Computed values

crystal & symmetry & functional & cell volume per atom [Å³/atom] & experiment \\
\hline
PbSe & Immm & rev-vdW-DF2 & 29.4 & PbSe (Fm-3m): volume 28.45 Å³/atom (120 K, diffraction) \\
Rb$_{2}$ReBr$_{5}$Cl & #107 & r2SCAN+rVV10 & 30.7 & - \\
CuTaO$_{3}$ & #12 & r2SCAN+U & 14.6 & - \\
Ba$_{2}$Au & #61 & DFT (r2SCAN) & 44.3 & - \\